Computed values

[rev-vdW-DF2] CaZr₂O₂N₂ (Cmc2₁): volume per atom = 12.8 Å3/atom
[WC] Zr₃TiC (Pm3̄m) (remark: without LO-TO splitting): ω_max(Γ) = 552 cm^-1
[DFT-r2SCAN] Lu2Si2O7 (C2/m), temperature: 300: lattice thermal conductivity along the most conductive direction at room temperature (BTE, r2SCAN) = 11.10 W m-1 K-1, average lattice thermal conductivity κL at room temperature without isotope scattering (Boltzmann transport equation, r2SCAN) = 9.03 W m-1 K-1, four-phonon scattering rate of heat-carrying phonons normalized to their total rate at room temperature (Boltzmann equation, r2SCAN functional) = 12.8 %, thermal-conductivity-weighted median phonon mean free path at room temperature from r2SCAN BTE calculations = 64.2 nm, r2SCAN-BTE κl ∥ a at room temperature = 10.73 W m-1 K-1, κL along b at room temperature (r2SCAN, phonon BTE) = 6.87 W m-1 K-1 [observed: thermal conductivity 8.7 W/(m K) (polycrystal, 295 K, steady-state thermoreflectance)]
[DFT-r2SCAN] Na6SbO5I (F-43m): volume per atom = 18.2 Å3/atom
[DFT-r2SCAN] Hf₂NiSn (P2₁/m): imaginary dielectric function ε2 (interband only) at 3 eV = 12, imaginary dielectric function ε2 (interband only) at 5 eV = 11
[DFT-r2SCAN] Y₃ScC₂Te₂ (P3m1): volume-normalized absorption cross section of a small nanosphere in water (400–700 nm) = 13 μm²/μm³, volume-normalized absorption cross section of a small nanosphere in water (700–1350 nm) = 3.6 μm²/μm³
[PET-OMat-S (machine-learned potential)] FeCo₄Ni (P3m1): polycrystalline shear modulus in the Voigt-Reuss-Hill approximation = 83.34 GPa, Young's modulus (Voigt–Reuss–Hill average) = 208.8 GPa, elastic stiffness c11 = 284.8 GPa, elastic stiffness c12 = 120.1 GPa, elastic stiffness c13 = 54.56 GPa, elastic stiffness c33 = 251.9 GPa
[DFT-HSE06] C₂₈H₃₄Cl₄Cu₂N₄O₂ (P1): calculated lowest direct bandgap = 2.88 eV
[DFT-r2SCAN] CaCu₂O₄ (I4₁/a): Ca root mean square displacement (1D RMSD) at 298 K = 0.077 Å, Cu root mean square displacement (1D RMSD) at 298 K = 0.065 Å, O root mean square displacement (1D RMSD) at 298 K = 0.079 Å
[DFT-r2SCAN] Ca₂Ga₆Al (P3̄m1): modulus of elasticity in shear = 33.1 GPa, Young's modulus = 84.1 GPa, ν = 0.27, volumetric mass density = 4.97 g/cc, bulk modulus of elasticity = 61.2 GPa, universal anisotropy index A^U = 0.36
[DFT-r2SCAN] MnRuAs (P6̄2m), (101̄0) surface, terminated by Mn over As: average surface stress (fxx + fyy)/2 (positive in tension) = 2.7 N/m
[r2SCAN+SOC] La₂AgIn₃ (P3m1): formation enthalpy = -0.64 eV/atom